Simulation summary

ScNi4Ga [Cmmm] by DFT-r2SCAN => volume 13.0 Å³/atom
La8Bi5Te [I-4] by r²SCAN+rVV10 => volume 33.6 Å³/atom
Fe4O(PO4)2 [P21/c] by r²SCAN+U => volume 11.3 Å³/atom; vs experimental value: volume = 11.23 Å³/atom (diffraction)
BaMg4Ga2 [Cmmm] by DFT-r2SCAN => volume 24.9 Å³/atom